Computed values

| formula | symmetry | functional | remark | result | experimental value |
|---|---|---|---|---|---|
| TbMnO4 | I41/amd | HSE06 | 4f moments left out | highest Mn on-site moment magnitude within atom-centered spheres 1.55 Bohr magnetons | - |
| Hg3MoSe2F6 | P-1 | HSE06 | - | highest Mo on-site moment magnitude within atom-centered spheres 1.09 Bohr magnetons | - |
| Eu2NiMnO6 double perovskite | - | HSE06 | - | highest Eu on-site moment magnitude within atom-centered spheres 5.91 Bohr magnetons; highest Mn on-site moment magnitude within atom-centered spheres 2.71 Bohr magnetons; highest Ni on-site moment magnitude within atom-centered spheres 1.67 Bohr magnetons | - |
| Na6AlF12 | R-3 | HSE06 | - | highest F on-site moment magnitude within atom-centered spheres 0.49 Bohr magnetons | - |
| CuIrTaO6 | P42nm | HSE06 | - | highest Ir on-site moment magnitude within atom-centered spheres 0.81 Bohr magnetons; highest Cu on-site moment magnitude within atom-centered spheres 0.79 Bohr magnetons; highest O on-site moment magnitude within atom-centered spheres 0.22 Bohr magnetons | - |
| PdRhGeO6 | P42nm | HSE06 | - | highest Rh on-site moment magnitude within atom-centered spheres 0.54 Bohr magnetons | - |
| Ruddlesden–Popper Ca3Mn2O7 | Cmc21 | HSE06 | - | highest Mn on-site moment magnitude within atom-centered spheres 2.55 Bohr magnetons | - |
| MnSb2H4F16 | P-1 | HSE06 | - | highest Mn on-site moment magnitude within atom-centered spheres 4.28 Bohr magnetons | - |
| Na(NO3)2(O2) | P-1 | HSE06 | - | highest O on-site moment magnitude within atom-centered spheres 0.41 Bohr magnetons | - |
| Ba3Ti2VO8 | P-3m1 | HSE06 | - | highest V on-site moment magnitude within atom-centered spheres 2.20 Bohr magnetons | - |
| K2Fe2Cl7 | C2/m | HSE06 | - | highest Fe on-site moment magnitude within atom-centered spheres 3.74 Bohr magnetons; highest Cl on-site moment magnitude within atom-centered spheres 0.15 Bohr magnetons | - |
| TlAg2SnBr8 | P-1 | HSE06 | - | highest Br on-site moment magnitude within atom-centered spheres 0.27 Bohr magnetons; highest Ag on-site moment magnitude within atom-centered spheres 0.11 Bohr magnetons | - |
| ordered MnI1.5Br1.5 | Pm | HSE06 | - | highest Mn on-site moment magnitude within atom-centered spheres 4.44 Bohr magnetons; highest I on-site moment magnitude within atom-centered spheres 0.30 Bohr magnetons | - |
| LiMn2SbO6 | R3 | HSE06 | - | highest Mn on-site moment magnitude within atom-centered spheres 4.14 Bohr magnetons | - |
| nickel orthosilicate (Ni2SiO4) | Pnma | HSE06 | - | highest Ni on-site moment magnitude within atom-centered spheres 1.73 Bohr magnetons; highest O on-site moment magnitude within atom-centered spheres 0.10 Bohr magnetons | ordered moment 2.03 μB (for Ni, 2 K, neutron powder diffraction) |
| TlCdFeCl5 | C2/c | HSE06 | - | highest Fe on-site moment magnitude within atom-centered spheres 3.51 Bohr magnetons | - |